Calculated properties

HfCoRhAl (space group #216) by r²SCAN => bulk elastic modulus 183 GPa
MnZrO3 (space group R3c) by GGA-PBEsol => net magnetization 0.00 Bohr magnetons per atom
La₆PdZn₅ (space group #65) by r²SCAN => (ρλ)_max (worst transport axis) 21.9 ×10⁻¹⁶ Ω m²
La₅Co₂Al₂ (space group #55) by r²SCAN => C44 33.4 GPa, C55 36.8 GPa, C66 31.6 GPa
Ti₅NbAl₄ (space group #123) by r²SCAN => net magnetization 0.10 Bohr magnetons per atom
Rb2Ca2Si3O9 (space group Pc) by r²SCAN (remark: signs depend on the cell's orientation) => SHG tensor component d32 -0.77 pm/V, SHG tensor component d33 0.50 pm/V, SHG tensor component d31 0.16 pm/V, SHG tensor component d11 0.13 pm/V, SHG tensor component d13 0.12 pm/V, SHG tensor component d12 0.00 pm/V
Mo₂Te₃Se (space group #156) by HSE => theoretical min. direct gap 1.18 eV, theoretical Eg (with SOC) 0.98 eV
Cs2KNiF6 (space group I4/mmm) by r²SCAN+U => n(F 2p) per atom summed over filled states 5.7, band center ε_2p − E_VBM of occupied F states -2.34 eV
C₁₄H₆BiClN₂O₄ (space group #2) by r²SCAN+rVV10 => n(Bi 6s) per atom summed over filled states 1.9, band center ε_6s − E_VBM of occupied Bi states -8.35 eV, n(Bi 6p) per atom summed over filled states 1.4, band center ε_6p − E_VBM of occupied Bi states -3.73 eV, n(C 2p) per atom summed over filled states 2.6, band center ε_2p − E_VBM of occupied C states -5.20 eV
Mn2GaC (space group R3m) by r²SCAN => Drude plasma frequency 2.76 eV, rms electron group velocity at EF 2.80 ×10⁵ m/s, product of electrical resistivity ρ and carrier mean free path λ 20.0 ×10⁻¹⁶ Ω m², minimum plasma frequency 2.28 eV, maximum Drude plasma frequency 2.97 eV, best-axis ρλ 19.2 ×10⁻¹⁶ Ω m²
MnNb₂S₆ (space group #12) by r²SCAN+rVV10 => highest spin moment in any atom-centred sphere 3.07 μB
Ca₂TiO₄ (space group #62) by r²SCAN => electron effective mass me* along the c direction 1.2 m_e, electron mass parallel to the a-axis 1.2 m_e, me* along b 1.2 m_e
V₃Sb₂ (space group #166) by r²SCAN => a-axis length 5.487 Å, c 20.45 Å, calculated density 7.406 g cm⁻³, mean distance to the closest neighbouring atom 2.649 Å; vs expt.: a = 5.544, c = 20.353 Å (295 K, powder XRD), density 7.27 g/cm³ (Fe3Sn2 type, X-ray density, X-ray diffraction)
MgZnSeS (space group R3m) by r²SCAN => ΔE_hull 26 meV atom⁻¹, E_coh 3.40 eV/atom, calculated density 3.66 g cm⁻³
PrAgAl₃ (space group #107), +1.5% biaxial strain parallel to (100) by GGA-PBEsol (remark: doubtful) => mean in-plane stress (negative in compression) 1.990 GPa
rock-salt strontium monotelluride (space group #225), substitutional Fe on the Sr site, growth conditions most conducive to defect formation by r²SCAN+rVV10 with HSE06 band edges => defect formation energy E^f for a mid-gap Fermi level 1.70 eV
chalcopyrite CuAlSe2 (space group I-42d), Cu 2p core level, reference: copper, in space group 225 by r²SCAN => binding energy relative to the valence band maximum 932.28 eV, core-level shift (CLS) -0.42 eV, core-level shift excluding final-state screening -1.70 eV, core-level shift due to final-state effects 1.28 eV
C₁₅H₁₀BrClO (space group #2) by r²SCAN+rVV10 => size of the Br NMR quadrupolar coupling CQ 550 MHz, highest Br NQR frequency 276 MHz, EFG Vzz (Cl) 34.5 ×10²¹ V/m², electric field gradient asymmetry η at the chlorine nucleus 0.16, size of the Cl NMR quadrupolar coupling CQ 68.1 MHz, highest Cl NQR frequency 34.2 MHz
Al₃As₂P (space group #156) by r²SCAN => formation energy -0.66 eV/atom
Cs₂RbAsF₆(110) (space group #225), 10.0 Å thick film by r²SCAN-L => surface electron affinity 1.23 eV
Gd₈Bi₂O₁₅ (space group #164) by HSE => theoretical min. direct gap 3.48 eV
β-aluminium titanate(011) (space group #63) by r²SCAN => E_surf 0.98 J/m2
V₃WAl₂C₂ (space group #156) by r²SCAN => volume 12.2 A^3/atom
TaNiGe (space group #62), neutral missing Ge atom, Ge-rich chemical potentials by r²SCAN => unrelaxed formation energy E_f 3.52 eV
NaPr₂OsO₆ (space group #14) by r²SCAN and HSE06 => ωLO,max 685 cm^-1
RhSnF₇ (space group #52) by r²SCAN => net magnetization 0.00 Bohr magnetons per atom
Tl₂PbBr₄ (space group #55) by r²SCAN+rVV10 => electron effective mass me* along the c direction 0.33 m_e, electron mass parallel to the a-axis 0.69 m_e, me* along b 2.1 m_e
K₃InSe₃ (space group #12) by r²SCAN+rVV10 => ΔE_hull 6 meV atom⁻¹, E_coh 3.17 eV/atom, calculated density 3.30 g cm⁻³
V₃W₂Al (space group #123) by PET-OMat-S (machine-learned potential) (remark: without LO-TO splitting) => top zone-centre optical mode 333 cm^-1
Hf2Ni2Rh4B (space group I4/mmm) by r²SCAN => optical absorption per unit volume of a small spherical particle in water between 400 and 700 nm 9.1 μm²/μm³, optical absorption per unit volume of a small spherical particle in water between 700 and 1350 nm 2.9 μm²/μm³
Ce₅Th₃N₈ (space group #166) by r²SCAN => average QTAIM charge of Ce 1.68 e, average QTAIM charge of Th 2.12 e, average QTAIM charge of N -1.85 e
SrRu₂Al₂B (space group #123) by r²SCAN => C11 316 GPa, C12 78.7 GPa, C13 38.2 GPa, C33 158 GPa, C44 66.0 GPa, C66 96.9 GPa